MgGa2SiAs4 (No. 121) (at T = 300 K) was studied in r²SCAN, where its phonon thermal conductivity (κph) equals 21 W/m-K, its kL (no isotope scattering) equals 21 W/m-K, its lattice thermal conductivity including grain-boundary scattering (100 nm grains) equals 7.9 W/m-K, its lattice thermal diffusivity (D_lat) equals 13 mm²/s, its isochoric volumetric heat capacity equals 1.63 MJ/(m³ K) and its Cv-weighted anharmonic phonon linewidth as % of frequency equals 0.51.
Within r²SCAN, ScAlWO6 (No. 163) (at T = 300 K) is found to have a phonon thermal conductivity (κph) of 6.4 W/m-K, a kL (no isotope scattering) of 6.4 W/m-K, a lattice thermal conductivity including grain-boundary scattering (100 nm grains) of 4.4 W/m-K, a lattice thermal diffusivity (D_lat) of 2.3 mm²/s, an isochoric volumetric heat capacity of 2.76 MJ/(m³ K) and a Cv-weighted anharmonic phonon linewidth as % of frequency of 2.2.
Within r²SCAN, kappa-Al2O3 (at T = 300 K) is found to have a phonon thermal conductivity (κph) of 8.9 W/m-K, a kL (no isotope scattering) of 9.0 W/m-K, a lattice thermal conductivity including grain-boundary scattering (100 nm grains) of 6.6 W/m-K, a lattice thermal diffusivity (D_lat) of 3.0 mm²/s, an isochoric volumetric heat capacity of 2.94 MJ/(m³ K) and a Cv-weighted anharmonic phonon linewidth as % of frequency of 1.2. When Al2O3 (α, R-3c) is measured, the thermal conductivity is 40 W/(m K) (approximate).
ZnPtTeO6 (No. 102) (at T = 300 K) was studied in r²SCAN, where its a-axis phonon thermal conductivity κph equals 16 W/m-K, its κph ∥ b equals 16 W/m-K and its κL along c equals 20 W/m-K.
NiMnF6 (No. 148) (at T = 300 K) was studied in r²SCAN+U, where its phonon thermal conductivity (κph) equals 9.4 W/m-K, its kL (no isotope scattering) equals 9.4 W/m-K, its lattice thermal conductivity including grain-boundary scattering (100 nm grains) equals 6.6 W/m-K, its lattice thermal diffusivity (D_lat) equals 3.3 mm²/s, its isochoric volumetric heat capacity equals 2.89 MJ/(m³ K) and its Cv-weighted anharmonic phonon linewidth as % of frequency equals 1.9.
Ho3ScO6 (No. 148) (at T = 600 K) was studied in r²SCAN, where its phonon thermal conductivity (κph) equals 5.8 W/m-K, its kL (no isotope scattering) equals 5.8 W/m-K, its lattice thermal conductivity including grain-boundary scattering (100 nm grains) equals 3.6 W/m-K, its lattice thermal diffusivity (D_lat) equals 2.0 mm²/s, its isochoric volumetric heat capacity equals 2.81 MJ/(m³ K) and its Cv-weighted anharmonic phonon linewidth as % of frequency equals 3.3.
InS (No. 194) (at T = 300 K) was studied in r²SCAN+rVV10, where its phonon thermal conductivity (κph) equals 10 W/m-K, its kL (no isotope scattering) equals 10 W/m-K, its lattice thermal conductivity including grain-boundary scattering (100 nm grains) equals 5.6 W/m-K, its lattice thermal diffusivity (D_lat) equals 7.0 mm²/s, its isochoric volumetric heat capacity equals 1.46 MJ/(m³ K) and its Cv-weighted anharmonic phonon linewidth as % of frequency equals 0.71.
K2Mg2Si2O7 (No. 162) (at T = 300 K) was studied in r²SCAN, where its a-axis phonon thermal conductivity κph equals 6.1 W/m-K, its κph ∥ b equals 6.1 W/m-K and its κL along c equals 9.0 W/m-K.
CrOSe (No. 12) (at T = 600 K) was studied in r²SCAN, where its phonon thermal conductivity (κph) equals 8.8 W/m-K, its kL (no isotope scattering) equals 9.0 W/m-K, its lattice thermal conductivity including grain-boundary scattering (100 nm grains) equals 5.6 W/m-K, its lattice thermal diffusivity (D_lat) equals 3.5 mm²/s, its isochoric volumetric heat capacity equals 2.54 MJ/(m³ K) and its Cv-weighted anharmonic phonon linewidth as % of frequency equals 2.5.
Y3WO6(BO3) (No. 173) (at T = 300 K) was studied in r²SCAN, where its phonon thermal conductivity (κph) equals 2.5 W/m-K, its kL (no isotope scattering) equals 2.6 W/m-K, its lattice thermal conductivity including grain-boundary scattering (100 nm grains) equals 2.0 W/m-K, its lattice thermal diffusivity (D_lat) equals 1.0 mm²/s, its isochoric volumetric heat capacity equals 2.52 MJ/(m³ K) and its Cv-weighted anharmonic phonon linewidth as % of frequency equals 2.7.
CaMnP2O7 (No. 2) (at T = 600 K) was studied in r²SCAN+U, where its phonon thermal conductivity (κph) equals 1.6 W/m-K, its kL (no isotope scattering) equals 1.6 W/m-K, its lattice thermal conductivity including grain-boundary scattering (100 nm grains) equals 1.5 W/m-K, its lattice thermal diffusivity (D_lat) equals 0.51 mm²/s, its isochoric volumetric heat capacity equals 3.03 MJ/(m³ K) and its Cv-weighted anharmonic phonon linewidth as % of frequency equals 5.9.
Within r²SCAN+rVV10, CuAlTe2 (No. 122) (at T = 300 K) is found to have a phonon thermal conductivity (κph) of 11 W/m-K, a kL (no isotope scattering) of 11 W/m-K, a lattice thermal conductivity including grain-boundary scattering (100 nm grains) of 4.5 W/m-K, a lattice thermal diffusivity (D_lat) of 7.7 mm²/s, an isochoric volumetric heat capacity of 1.44 MJ/(m³ K) and a Cv-weighted anharmonic phonon linewidth as % of frequency of 0.93. When it is measured, the thermal conductivity is 5.6 W/(m K) (300 K, less the electrons' part).